Calculated properties

r2SCAN shifted to the HSE06 gap predicts that CsSrIrH6 (P312) has a n⊥c (λ = 589 nm) of 1.83 and a refractive index along the c axis at 589 nm of 1.81. r2SCAN+rVV10 predicts that zinc chloride (110) [Pna21] on zinc gallate (111) [Fd-3m] has a work of separation (WoS) of 1.47 J m⁻², a shortest interatomic distance across the interface of 1.99 Å and a dipole potential step across the interface of 1.91 eV. r2SCAN+rVV10 predicts that thallium silver mercury selenide (TlAgHgSe3) (No. 8) has a ρ of 7.20 g/cm^3, a decomposition energy (negative if stable) of 35 meV atom⁻¹, a cohesive energy of the solid of 2.61 eV/atom and an electronic DOS g(EF) of 0.02 per eV per atom. PET-OMat-S (machine-learned potential) predicts that the Nb-Co compound NbCo2 (No. 12) has a cell volume per atom of 13 A^3/atom. Experimentally, NbCo2 (Fd-3m) has a volume of 12.95 Å³/atom (diffraction).